First-principles data

Crystal & Symmetry & System & measured & Method & Remark & Result \\
\hline
RbUCl$_{6}$ & R-3m, no. 166 & - & - & r²SCAN+U shifted to the HSE06 gap & - & refractive index at long wavelengths 1.78; electronic permittivity 3.16; refractive index at 589 nm 1.83; birefringence at long wavelengths 0.023; birefringence at 589 nm 0.026; Abbe number 19 \\
Bi(01-15) (R-3m)/CaTe(100) (Fm-3m) stack & - & - & - & r²SCAN+rVV10 & - & shortest distance across 3.30 Å; interface dipole 0.16 eV \\
C13H22SSi2 & P-1 & - & - & r²SCAN+SOC & - & valence spin splitting 0.00 meV; valence spin splitting coefficient α 0.00 eV Å; conduction spin splitting 0.00 meV; conduction spin splitting coefficient α 0.00 eV Å \\
stannite Cu$_{2}$ZnGeSe$_{4}$ & I-42m, no. 121 & Al$_\text{Zn}$ center & - & HSE06 hybrid DFT & - & transition level above valence band (+1/0) 0.93 eV; transition level below conduction band (+1/0) 0.00 eV \\
LaH$_{2}$I & P-3m1, no. 164 & - & - & r²SCAN+rVV10 & - & hole mass (in the ab plane) 0.89 m_e \\
C$_{8}$H$_{14}$N$_{4}$NiO$_{8}$ & C2/c, no. 15 & - & - & r²SCAN+rVV10 & - & energy above hull 106 meV/atom; cohesive energy 4.69 eV/atom; density 2.09 g/cm³ \\
WPtNi$_{2}$ & I-4m2, no. 119 & - & - & r2SCAN meta-GGA & - & energy of formation -0.17 eV/atom \\
Cs$_{3}$PrAc$_{2}$O$_{6}$ & C2/m, no. 12 & - & - & r2SCAN meta-GGA & - & electron density of states mass 1.2 m_e; effective density of conduction states at 300 K 3.2e+19 per cm³; distance to the next conduction band 0.80 eV; hole mass 1.7 m_e; hole density of states mass 5.1 m_e; effective density of valence states at 300 K 2.9e+20 per cm³ \\
Ca$_{3}$Rh$_{2}$Zn$_{9}$ & Immm, no. 71 & - & - & r2SCAN meta-GGA & - & nearest neighbours (Zn–Zn) 2.52 Å; nearest neighbours (Rh–Zn) 2.60 Å; nearest neighbours (Ca–Zn) 2.98 Å; nearest neighbours (Ca–Rh) 3.00 Å \\
Ba$_{2}$SrCu$_{3}$As$_{3}$ & R32, no. 155 & R32 site ordering, fraction of unlike pairs = 67% & - & TM & - & density of states within about 0.4 eV of the Fermi level 0.298 states/eV per atom \\
LuMnC & P4$_{2}$/mmc, no. 131 & - & - & GGA-PBEsol & - & shear modulus 82 GPa; Young's modulus 203 GPa \\
NaCuTiO3 & Pnma & - & - & r2SCAN meta-GGA & - & volume 12.3 Å³/atom \\
SrBiAlS4 & P21/m & - & - & r²SCAN+rVV10 & - & electron density of states mass 2.9 m_e; effective density of conduction states at 300 K 1.3e+20 per cm³; distance to the next conduction band 0.07 eV; hole mass 1.2 m_e; hole density of states mass 1.6 m_e; effective density of valence states at 300 K 4.8e+19 per cm³ \\
Ag$_{2}$Sn$_{2}$Te$_{3}$ & P2$_{1}$/c, no. 14 & - & - & r²SCAN+rVV10 & - & bulk modulus 35 GPa \\
C7H2NBr3 & P21/m & - & volume 16.62 Å³/atom (173 K, diffraction) & r²SCAN+rVV10 & - & volume 16.0 Å³/atom \\
Pt5SiSb & P4/mmm & - & - & r2SCAN meta-GGA & - & field gradient's asymmetry (Si) 0.00; field gradient Vzz (Sb) 8.31 ×10²¹ V/m²; field gradient's asymmetry (Sb) 0.00; quadrupole coupling size (Sb) 109 MHz; highest NQR line (Sb) 32.7 MHz \\
CaAl4Si2O10(OH)2 & Cc & - & - & HSE06 hybrid DFT & - & theoretical least direct gap 6.73 eV; theoretical band gap with spin-orbit coupling 6.60 eV \\
NbS$_{2}$Br$_{2}$ & P-1, no. 2 & for T = 600 K & - & r²SCAN+rVV10 & - & lattice thermal conductivity 2.4 W/(m K); isotopically pure lattice thermal conductivity 2.4 W/(m K); lattice thermal conductivity in 100 nm grains 1.9 W/(m K); lattice thermal diffusivity 1.5 mm²/s; isochoric heat capacity 1.64 MJ/(m³ K); heat capacity weighted anharmonic linewidth percent of frequency 3.2 \\
Na$_{8}$Bi$_{2}$Se & Immm, no. 71 & - & - & r²SCAN+rVV10 & - & mean electron mass 0.09 m_e \\
Sr$_{4}$CaZn & P4/mmm, no. 123 & ε$_{biax}$ = -1.2% in the (001) plane & - & r²SCAN+SOC & - & theoretical band gap 0.00 eV \\
LiTl2PbBr5 & Cmc21 & - & - & r²SCAN+rVV10 & - & volume 31.2 Å³/atom \\
NaLaOsH$_{6}$ & F-43m, no. 216 & - & - & GGA-PBEsol & - & elastic constant C44 33.83 GPa; Poisson's ratio (Hill average) 0.268; longitudinal speed of sound in a polycrystal 4.229 km/s; transverse speed of sound in a polycrystal 2.381 km/s; elastic Debye temperature 358.5 K \\
YZr & Cmcm, no. 63 & - & - & r2SCAN meta-GGA & - & shear modulus 35.6 GPa; Young's modulus 88.9 GPa; Poisson ratio 0.25; density 5.36 g/cm³; hydrostatic bulk modulus 58.7 GPa; universal anisotropy index 0.23 \\
Cu12Zn3Ge & P4/mmm & - & - & r2SCAN meta-GGA & - & reflectance (450 nm) 51 %; reflectance (550 nm) 67 %; reflectance (633 nm) 83 %; reflectance (650 nm) 85 % \\
CClN & I4mm, no. 107 & pressure: 3 GPa & - & DD-PBE0 & - & theoretical smallest direct gap 8.295 eV \\
amorphous Zn$_{22}$Sn$_{13.4}$W$_{3.9}$O$_{60.6}$ & - & - & - & r²SCAN+rVV10 & a learned potential made the glass; this method failed its lab check; its conductivities tend to be low & Allen-Feldman thermal conductivity at 300 K 0.760 W/(m K); thermal diffusivity at 300 K 0.294 mm²/s \\
mullite-type Bi$_{2}$Fe$_{2}$Ga$_{2}$O$_{9}$ & - & - & - & r²SCAN+U & - & theoretical band gap 2.17 eV \\
Sr$_{2}$Ir$_{5}$Ga$_{4}$ & Fmmm, no. 69 & - & - & r2SCAN meta-GGA & - & permittivity at 633 nm (ε1) -5.9; permittivity at 633 nm (ε2) 12 \\
beta-Cu$_{2}$As$_{2}$O$_{7}$ & - & +1.6% axial strain along [001] at fixed cross-section & - & r2SCAN meta-GGA & - & largest spin moment on one atom 0.704 μB; energy relative to the unstrained cell 0.990 meV/atom; uniaxial stress, positive in tension 2.038 GPa \\
pentlandite-type Co$_{8}$RuS$_{8}$ & - & - & - & r2SCAN meta-GGA & - & net moment 0.00 μB/atom \\
CeErS$_{3}$ & P2$_{1}$/m, no. 11 & (10-1) facet, terminated by S (out of CeS), with S, Er, Ce (out of CeS) and ErS$_{2}$ beneath & - & r2SCAN meta-GGA & - & outer atoms move out from slab middle (S) 0.02 Å \\
Ag2In2Te3S & C2 & F on Te's site, site 2a at 0 0.73 0 & - & HSE06 hybrid DFT & - & transition level above valence band (+1/0) 1.05 eV; transition level below conduction band (+1/0) 0.01 eV \\